First-principles data

## ordered Mg0.5Zn0.5O (R-3m), (0001)-plane biaxial strain: +3%
DFT-PBEsol results
calculated E_g^dir: 2.704 eV
experimental value: Mg0.5Zn0.5O (alloy, P63mc): band gap 4.5 eV (film)